formula & symmetry & system & functional & result & observed \\
\hline
α-titanium (Ti) & - & - & PET-OMAD-S (machine-learned potential) & minimum optical phonon frequency ω_min at the Γ point (imaginary modes negative) 135.8 cm⁻¹; average linear CTE at 300 K 3.939 ppm/°C; average Grüneisen parameter at 300 K 0.555; heat capacity C_p at 300 K 23.33 J/(mol K); absolute entropy at 298.15 K 30.18 J/(mol K) & linear thermal expansion coefficient 8.6 10⁻⁶/K (mean value), Grüneisen parameter 1.09, heat capacity 24.9 J/(mol K) (hcp, 293 K), standard entropy 30.7 J/(mol K) (hexagonal, 298 K) \\
ordered AlAs0.75Sb0.25 & P3m1 & - & DFT-PBEsol & minimum optical phonon frequency ω_min at the Γ point (imaginary modes negative) 44.59 cm⁻¹; average linear CTE at 300 K 3.451 ppm/°C; CTE perpendicular to c at 300 K 3.665 ppm/°C; CTE ∥ c at 300 K 3.023 ppm/°C; average Grüneisen parameter at 300 K 0.450; heat capacity C_p at 300 K 44.68 J/(mol K) & - \\
O3-NaCoO2 & R-3m & - & DFT-PBEsol & minimum optical phonon frequency ω_min at the Γ point (imaginary modes negative) 198.2 cm⁻¹; average linear CTE at 300 K 10.01 ppm/°C; CTE perpendicular to c at 300 K 6.852 ppm/°C; CTE ∥ c at 300 K 16.33 ppm/°C; average Grüneisen parameter at 300 K 1.364; heat capacity C_p at 300 K 75.28 J/(mol K) & linear thermal expansion coefficient 17.1 10⁻⁶/K (O3-type layered, powder, along c, 300 K, temperature-dependent synchrotron XRD), linear thermal expansion coefficient 9.8 10⁻⁶/K (O3-type layered, powder, in the basal plane, 300 K, temperature-dependent synchrotron XRD) \\
wurtzite copper(I) iodide (CuI) & P6_3mc & - & DFT-PBEsol & minimum optical phonon frequency ω_min at the Γ point (imaginary modes negative) 38.27 cm⁻¹; average linear CTE at 300 K 13.55 ppm/°C; CTE perpendicular to c at 300 K 14.41 ppm/°C; average Grüneisen parameter at 300 K 1.291; heat capacity C_p at 300 K 49.32 J/(mol K); absolute entropy at 298.15 K 89.00 J/(mol K) & CuI (F-43m): linear thermal expansion coefficient 19.2 10⁻⁶/K, heat capacity 54.06 J/(mol K) (298.15 K), standard entropy 96.7 J/(mol K) (298 K) \\
AlB2-type titanium diboride (TiB2) & - & - & DFT-PBEsol & minimum optical phonon frequency ω_min at the Γ point (imaginary modes negative) 525.9 cm⁻¹; average linear CTE at 300 K 4.680 ppm/°C; CTE perpendicular to c at 300 K 3.453 ppm/°C; CTE ∥ c at 300 K 7.133 ppm/°C; average Grüneisen parameter at 300 K 1.286; heat capacity C_p at 300 K 43.74 J/(mol K) & linear thermal expansion coefficient 8.1 10⁻⁶/K (AlB2 type), linear thermal expansion coefficient 6.6 10⁻⁶/K (hexagonal, in the basal plane, 298 to 1273 K), linear thermal expansion coefficient 8.65 10⁻⁶/K (along c, 300 to 1000 K, X-ray diffraction), heat capacity 10.58 cal/(mol K) (298 K) \\
antifluorite Be2B & Fm-3m & - & PET-OMAD-S (machine-learned potential) & minimum optical phonon frequency ω_min at the Γ point (imaginary modes negative) 505.6 cm⁻¹; average linear CTE at 300 K 6.106 ppm/°C; average Grüneisen parameter at 300 K 0.788; heat capacity C_p at 300 K 45.75 J/(mol K); absolute entropy at 298.15 K 25.734 J/(mol K) & - \\
Li2PdSb & F-43m & - & DFT (LDA) & minimum optical phonon frequency ω_min at the Γ point (imaginary modes negative) 138.7 cm⁻¹; average linear CTE at 300 K 17.15 ppm/°C; average Grüneisen parameter at 300 K 1.738; heat capacity C_p at 300 K 92.40 J/(mol K); absolute entropy at 298.15 K 120.24 J/(mol K) & - \\
Pb2CdS2Se & P-3m1 & - & DFT-PBEsol & minimum optical phonon frequency ω_min at the Γ point (imaginary modes negative) 50.54 cm⁻¹; average linear CTE at 300 K 18.84 ppm/°C; CTE perpendicular to c at 300 K 15.90 ppm/°C; CTE ∥ c at 300 K 24.71 ppm/°C; average Grüneisen parameter at 300 K 2.216; heat capacity C_p at 300 K 150.84 J/(mol K) & - \\
AlH3 & R-3c & - & DFT (LDA) & minimum optical phonon frequency ω_min at the Γ point (imaginary modes negative) 285.7 cm⁻¹; average linear CTE at 300 K 8.133 ppm/°C; CTE perpendicular to c at 300 K 10.22 ppm/°C; CTE ∥ c at 300 K 3.961 ppm/°C; average Grüneisen parameter at 300 K 0.467; heat capacity C_p at 300 K 39.732 J/(mol K) & heat capacity 40 J/(mol K) \\
lithium oxide (Li2O) & Fm-3m & - & DFT-PBEsol & minimum optical phonon frequency ω_min at the Γ point (imaginary modes negative) 450.5 cm⁻¹; average linear CTE at 300 K 19.27 ppm/°C; average Grüneisen parameter at 300 K 1.362; heat capacity C_p at 300 K 53.40 J/(mol K); absolute entropy at 298.15 K 36.42 J/(mol K) & linear thermal expansion coefficient 33.6 10⁻⁶/K (300 to 1280 K, mean linear coefficient), heat capacity 54.1 J/(mol K) (298 K), standard entropy 37.93 J/(mol K) (298 K) \\
Cd2ZnS3 & Imm2 & - & PET-OMAD-S (machine-learned potential) & minimum optical phonon frequency ω_min at the Γ point (imaginary modes negative) 52.87 cm⁻¹; average linear CTE at 300 K 5.077 ppm/°C; average Grüneisen parameter at 300 K 0.587; heat capacity C_p at 300 K 138.18 J/(mol K); absolute entropy at 298.15 K 204.30 J/(mol K) & - \\
HfZr2N3 & I4/mmm & - & DFT-PBEsol & minimum optical phonon frequency ω_min at the Γ point (imaginary modes negative) 145.6 cm⁻¹; average linear CTE at 300 K 5.889 ppm/°C; average Grüneisen parameter at 300 K 1.730; heat capacity C_p at 300 K 119.76 J/(mol K); absolute entropy at 298.15 K 120.12 J/(mol K) & - \\
PdAuSn & I4/mmm & - & DFT-PBEsol & minimum optical phonon frequency ω_min at the Γ point (imaginary modes negative) 54.80 cm⁻¹; average linear CTE at 300 K 13.75 ppm/°C; average Grüneisen parameter at 300 K 2.368; heat capacity C_p at 300 K 76.14 J/(mol K); absolute entropy at 298.15 K 135.06 J/(mol K) & - \\
zircon-type lutetium orthovanadate (LuVO4) & I4_1/amd & - & DFT-PBEsol & minimum optical phonon frequency ω_min at the Γ point (imaginary modes negative) 89.87 cm⁻¹; average linear CTE at 300 K 3.834 ppm/°C; average Grüneisen parameter at 300 K 0.686; heat capacity C_p at 300 K 112.20 J/(mol K); absolute entropy at 298.15 K 122.34 J/(mol K) & linear thermal expansion coefficient 6.34 10⁻⁶/K (zircon, 298 to 1273 K, average over axes, high-temperature XRD) \\
zircon-type ZrSiO4 & - & - & PET-OMAD-S (machine-learned potential) & minimum optical phonon frequency ω_min at the Γ point (imaginary modes negative) 137.0 cm⁻¹; average linear CTE at 300 K 2.797 ppm/°C; average Grüneisen parameter at 300 K 0.681; heat capacity C_p at 300 K 101.46 J/(mol K); absolute entropy at 298.15 K 87.00 J/(mol K) & linear thermal expansion coefficient 4 10⁻⁶/K (zircon, 293 to 1273 K), Grüneisen parameter 0.89 (zircon, from thermal expansion, bulk modulus and specific heat, from elastic constants), heat capacity 101 J/(mol K) (zircon, 294 to 324 K, mean over range), standard entropy 84 J/(mol K) (zircon, 298 K) \\
niobium phosphide (NbP) & P-6m2 & - & DFT-PBEsol & minimum optical phonon frequency ω_min at the Γ point (imaginary modes negative) 345.2 cm⁻¹; average linear CTE at 300 K 5.231 ppm/°C; average Grüneisen parameter at 300 K 1.329; heat capacity C_p at 300 K 43.32 J/(mol K); absolute entropy at 298.15 K 42.82 J/(mol K) & - \\
CaMgGe2O6 & R-3 & - & PET-OMAD-S (machine-learned potential) & minimum optical phonon frequency ω_min at the Γ point (imaginary modes negative) 150.2 cm⁻¹; average linear CTE at 300 K 6.202 ppm/°C; CTE perpendicular to c at 300 K 6.978 ppm/°C; CTE ∥ c at 300 K 4.652 ppm/°C; average Grüneisen parameter at 300 K 0.796; heat capacity C_p at 300 K 185.2 J/(mol K) & - \\
Ga2AlP2Sb & I-4m2 & - & DFT-PBEsol & minimum optical phonon frequency ω_min at the Γ point (imaginary modes negative) 62.56 cm⁻¹; average linear CTE at 300 K 4.802 ppm/°C; average Grüneisen parameter at 300 K 0.637; heat capacity C_p at 300 K 133.92 J/(mol K); absolute entropy at 298.15 K 173.76 J/(mol K) & - \\
hcp scandium (Sc) & P6_3/mmc & - & DFT-PBEsol & minimum optical phonon frequency ω_min at the Γ point (imaginary modes negative) 135.7 cm⁻¹; average linear CTE at 300 K 8.972 ppm/°C; average Grüneisen parameter at 300 K 0.883; heat capacity C_p at 300 K 25.10 J/(mol K); absolute entropy at 298.15 K 34.01 J/(mol K) & linear thermal expansion coefficient 10.2 10⁻⁶/K (α, polycrystal, 298 K), Grüneisen parameter 1.16 (hcp (α), 298 K), heat capacity 25.6 J/(mol K) (hcp), standard entropy 8.28 cal/(mol K) (α, 298 K) \\
Al2PN & R3m & - & DFT-PBEsol & minimum optical phonon frequency ω_min at the Γ point (imaginary modes negative) 72.80 cm⁻¹; average linear CTE at 300 K 4.322 ppm/°C; CTE perpendicular to c at 300 K 5.936 ppm/°C; CTE ∥ c at 300 K 1.095 ppm/°C; average Grüneisen parameter at 300 K 0.685; heat capacity C_p at 300 K 75.92 J/(mol K) & - \\
dolomite CaMgC2O6 & - & - & DFT-PBEsol & minimum optical phonon frequency ω_min at the Γ point (imaginary modes negative) 150.8 cm⁻¹; average linear CTE at 300 K 8.977 ppm/°C; average Grüneisen parameter at 300 K 1.011; heat capacity C_p at 300 K 157.5 J/(mol K); absolute entropy at 298.15 K 157.3 J/(mol K) & linear thermal expansion coefficient 10.3 10⁻⁶/K (dolomite, 293 to 473 K), Grüneisen parameter 1.087 (single crystal, 298 K, thermodynamic, with Hill average bulk modulus), heat capacity 157.5 J/(mol K) (298.15 K, evaluated compilation), standard entropy 155.2 J/(mol K) (298.15 K, evaluated compilation) \\
RePt & Pmma & - & DFT-PBEsol & minimum optical phonon frequency ω_min at the Γ point (imaginary modes negative) 78.67 cm⁻¹; average linear CTE at 300 K 6.444 ppm/°C; average Grüneisen parameter at 300 K 2.474; heat capacity C_p at 300 K 49.82 J/(mol K); absolute entropy at 298.15 K 73.18 J/(mol K) & - \\
In2AlN3 & P3m1 & - & DFT-PBEsol & minimum optical phonon frequency ω_min at the Γ point (imaginary modes negative) 69.84 cm⁻¹; average linear CTE at 300 K 3.690 ppm/°C; CTE perpendicular to c at 300 K 4.233 ppm/°C; CTE ∥ c at 300 K 2.605 ppm/°C; average Grüneisen parameter at 300 K 0.749; heat capacity C_p at 300 K 111.24 J/(mol K) & - \\
LuAu2 & I4/mmm & - & PET-OMAD-S (machine-learned potential) & minimum optical phonon frequency ω_min at the Γ point (imaginary modes negative) 81.58 cm⁻¹; average linear CTE at 300 K 15.08 ppm/°C; CTE perpendicular to c at 300 K 15.38 ppm/°C; CTE ∥ c at 300 K 14.49 ppm/°C; average Grüneisen parameter at 300 K 2.329; heat capacity C_p at 300 K 76.05 J/(mol K) & - \\
AgAl & P-3m1 & - & PET-OMAD-S (machine-learned potential) & minimum optical phonon frequency ω_min at the Γ point (imaginary modes negative) 50.10 cm⁻¹; average linear CTE at 300 K 21.02 ppm/°C; CTE perpendicular to c at 300 K 38.02 ppm/°C; CTE ∥ c at 300 K -12.98 ppm/°C; average Grüneisen parameter at 300 K 2.588; heat capacity C_p at 300 K 49.44 J/(mol K) & - \\
L10 PtZn & P4/mmm & pressurized to 5 GPa & PET-OMAD-S (machine-learned potential) & minimum optical phonon frequency ω_min at the Γ point (imaginary modes negative) 168.5 cm⁻¹; average linear CTE at 300 K 10.99 ppm/°C; average Grüneisen parameter at 300 K 2.402; heat capacity C_p at 300 K 48.78 J/(mol K); absolute entropy at 298.15 K 72.76 J/(mol K) & - \\
Sc3In & Pm-3m & - & PET-OMAD-S (machine-learned potential) & minimum optical phonon frequency ω_min at the Γ point (imaginary modes negative) 144.8 cm⁻¹; average linear CTE at 300 K 21.20 ppm/°C; average Grüneisen parameter at 300 K 2.081; heat capacity C_p at 300 K 99.20 J/(mol K); absolute entropy at 298.15 K 140.68 J/(mol K) & - \\
TiAl2 & Cmcm & - & PET-OMAD-S (machine-learned potential) & minimum optical phonon frequency ω_min at the Γ point (imaginary modes negative) 172.5 cm⁻¹; average linear CTE at 300 K 11.74 ppm/°C; average Grüneisen parameter at 300 K 1.469; heat capacity C_p at 300 K 67.86 J/(mol K); absolute entropy at 298.15 K 73.17 J/(mol K) & - \\
RuCoSi2 & P4/mmm & - & DFT-PBEsol & minimum optical phonon frequency ω_min at the Γ point (imaginary modes negative) 133.3 cm⁻¹; average linear CTE at 300 K 10.53 ppm/°C; CTE perpendicular to c at 300 K 13.94 ppm/°C; average Grüneisen parameter at 300 K 2.472; heat capacity C_p at 300 K 92.04 J/(mol K); absolute entropy at 298.15 K 102.80 J/(mol K) & - \\
cubic lithium sulfide (Li2S) & - & - & DFT-PBE & minimum optical phonon frequency ω_min at the Γ point (imaginary modes negative) 319.2 cm⁻¹; average linear CTE at 300 K 23.55 ppm/°C; average Grüneisen parameter at 300 K 1.274; heat capacity C_p at 300 K 64.80 J/(mol K); absolute entropy at 298.15 K 60.84 J/(mol K) & standard entropy 61 J/(mol K) (298 K) \\
SrFI & P4/nmm & - & DFT-PBEsol & minimum optical phonon frequency ω_min at the Γ point (imaginary modes negative) 58.55 cm⁻¹; average linear CTE at 300 K 21.36 ppm/°C; average Grüneisen parameter at 300 K 0.596; heat capacity C_p at 300 K 71.91 J/(mol K); absolute entropy at 298.15 K 116.73 J/(mol K) & - \\
Zn3STe2 & I-4m2 & - & DFT-PBEsol & minimum optical phonon frequency ω_min at the Γ point (imaginary modes negative) 51.66 cm⁻¹; average linear CTE at 300 K 8.150 ppm/°C; average Grüneisen parameter at 300 K 0.888; heat capacity C_p at 300 K 142.92 J/(mol K); absolute entropy at 298.15 K 225.36 J/(mol K) & - \\